crystal  symmetry  case  lab value  theory  computed band gap [eV]
triclinic CuCeK2Cl8  P-1  -  -  HSE06  2.49
trigonal Pa2CaS6  P-31m  -  -  r2SCAN+rVV10  2.00
tetragonal ordered Cs2SbI0.5BrCl4.5  P4/mmm  -  -  HSEsol  0.21
monoclinic Ti3Bi3LaO12  Pc  -  -  HSE06  3.88
LaGaO3  Imma  -  LaGaO3 (Pnma): band gap = 4.4 eV  HSE03  4.92
Pd3Cu3B  Fd-3m  -  -  r2SCAN  0.00
rhombohedral Zn3BeTeS3  R3m  -  -  r2SCAN0  3.44
hexagonal Ca3RhC3N3  P6_3/m  -  -  r2SCAN  0.84
monoclinic AgSrO2  C2/m  -  -  r2SCAN  0.83
orthorhombic AlSnF5  Immm  -  -  HSE06  5.03
ScGa3O3N2  P63/mmc  -  -  HSE06  3.85
4H-SnS2  P63mc  at 3 GPa  SnS2 (4-layer polytype, P63mc) at ambient pressure: band gap = 2.22 eV (optical absorption)  HSE06+D3(BJ)  1.84